Calculated properties

We ran r2SCAN on CaPdCd (Pnma) and found that its density of states at the Fermi level is 0.40 per eV per atom.
We ran r2SCAN on monoclinic Al1 Ge5 Mo3 (C2) and found that its bulk modulus K is 179 GPa.
When tetragonal Mo1 Pt3 (I4/mmm) is calculated with r2SCAN, the bare Drude plasma energy is 5.54 eV, the minimum unscreened plasma energy over polarizations is 4.06 eV, the solar absorptance of an opaque sample is 34 %, the fraction of daylight transmitted by a 10-nm-thick film is 8 %, the width of the photon-energy range with hyperbolic dispersion is 0.00 eV and the mean interband ε″ (800–2500 nm) is 43.
When P-3m1 Mg(OH)2(0001) on Fm-3m Rh(111) is calculated with r2SCAN+rVV10 (remark: an idealized interface; this method failed its lab check), the inverse interfacial capacitance density in the optical limit is 0.0 m²/F and the excess equivalent oxide thickness Δteq at fixed ionic positions is 0.0 Å.
We ran r2SCAN with HSE06 band edges on Al on Si's site in Ca4MgSi2N6 (Fddd) (remark: further charges may be stable) and found that its (0/1-) charge transition level above the VBM is 0.56 eV and its (0/1-) charge transition level below the CBM is 3.09 eV.
In experiments on unstrained Li2O (antifluorite, Fm-3m), the highest zone-centre phonon is 520 cm⁻¹ (powder, Raman spectroscopy). When alpha-Li2O (+1.6% strain applied along the [110] axis) is calculated with PBEsol (remark: without LO-TO splitting), the ω_max(Γ) is 539 cm^-1.
When Fm-3m Ar(100) on R-3m AgInO2(01-12) is calculated with r2SCAN+rVV10 with HSE06 band edges, the VBO (Ar relative to AgInO2) is -4.99 eV and the CBO (Ar relative to AgInO2) is 3.81 eV.
We ran r2SCAN on monoclinic Cu1 Ge2 Mg1 O6 (C2/c) and found that its K/G is 2.91, its compressional wave velocity is 5.64 km s⁻¹, its transverse sound velocity is 2.74 km s⁻¹, its average acoustic velocity is 3.08 km s⁻¹, its T_Debye is 412 K and its minimum phonon thermal conductivity is 1.2 W/(m K).
When Rb3MgNi2F9 (P-3m1) is calculated with r2SCAN+U, the antiferromagnetic-to-paramagnetic transition temperature is 52 K, the mean-field critical temperature is 117 K, the asymptotic Curie temperature is -123 K, the spin wave (SW) bandwidth WSW is 30 meV, the fastest spin-wave speed is 11 km s⁻¹ and the slowest magnon speed is 3.0 km s⁻¹.
We ran r2SCAN+rVV10 on orthorhombic C7H18N2 (Cmc2_1) and found that its N-site Vzz is -8.86 ×10²¹ V/m², its EFG asymmetry parameter η at the N site is 0.31, its N NQCC (absolute value) is 4.38 MHz and its highest ν_NQR(N) is 3.62 MHz.
We ran HSE06 on a (001) film of NbV6Mo2 (about 9 Å thick (on the ordered crystal's own axes)) and found that its E_vac − EF is 3.67 eV.
We ran r2SCAN+rVV10 on orthorhombic Al1 Sc3 Te6 (Cmc2_1) and found that its Al-site Vzz is 0.90 ×10²¹ V/m², its EFG asymmetry parameter η at the Al site is 0.85, its Al NQCC (absolute value) is 3.18 MHz and its highest ν_NQR(Al) is 0.861 MHz.
We ran r2SCAN shifted to the HSE06 gap on cubic K4 Np3 O12 Rb1 (Im-3m) and found that its direct-transition absorption onset at α = 10 × 10⁴ cm⁻¹ is 4.25 eV, its direct-transition absorption coefficient α(589 nm) is 0.00 per μm and its ideal PCE at 0.5 μm absorber thickness (direct transitions only) is 0.2 %.
We ran r2SCAN on the inner-shell 3d electrons of Sb atoms in half-Heusler NbRuSb (F-43m) (reference: antimony, in space group 166) and found that its binding energy EB (E_VBM = 0) is 527.62 eV, its binding energy shift ΔEB is -0.58 eV, its core-level shift excluding final-state screening is -0.97 eV and its relaxation contribution to the binding energy shift is 0.39 eV.
We ran r2SCAN with HSE06 band edges on a Pr interstitial (Pr_i) in cuspidine-type Pr4Ga2O9 (defect formation energy minimized over growth conditions) and found that its formation energy for EF in the middle of the band gap is 0.79 eV.
When Nb2Pt5Al (Pmmm) is calculated with r2SCAN, the volumetric mass density is 15.75 g/cm3, the average nearest-neighbour interatomic distance is 2.780 Å, the lattice constant a is 3.952 Å, the b-axis length is 3.987 Å, the lattice parameter c is 7.950 Å and the average of the 12 shortest interatomic distances from the Pt site is 2.809 Å.
When ErCo2B2 (I4/mmm) is calculated with r2SCAN, the average volume per atom is 11.4 Å³/atom.
When SrNi2P2 (I4/mmm) is calculated with SevenNet-0 (machine-learned potential) (remark: without LO-TO splitting), the ω_max(Γ) is 321 cm^-1.
We ran r2SCAN on trigonal As2 O8 Rb3 Y1 (P-3m1) and found that its formation energy per atom is -2.21 eV per atom.
When FeSc2VO6 (P1) is calculated with r2SCAN+U shifted to the HSE06 gap, the n(589 nm, E nearly ⊥ ac) is 1.27, the refractive index (589 nm, 31° from c) is 2.23 and the index of refraction at 30° to the a-axis for a wavelength of 589 nm is 2.50.
When tetragonal Ir5 Nb4 Sb5 (I-4) is calculated with r2SCAN, the band gap pressure coefficient is 1.0 meV/GPa, the theoretical band-gap deformation potential dE_g/d ln V is -0.17 eV, the theoretical direct-gap volume deformation potential aV is -0.08 eV and the bulk modulus of elasticity is 167 GPa.
When rhombohedral Mg1 Mn3 Ni1 O8 (R-3m) is calculated with r2SCAN+U, the energy above the convex hull is 43 meV atom⁻¹ and the volumetric mass density is 4.47 g/cm3.
When Ba3Dy4O9 (R32) is calculated with HSE06 (remark: 4f levels left out), the theoretical direct band gap is 4.72 eV.
We ran r2SCAN on the (20-1) facet of monoclinic Ba2 Cd1 Rh1 (P2_1/m) and found that its γ_surf is 0.37 J m⁻².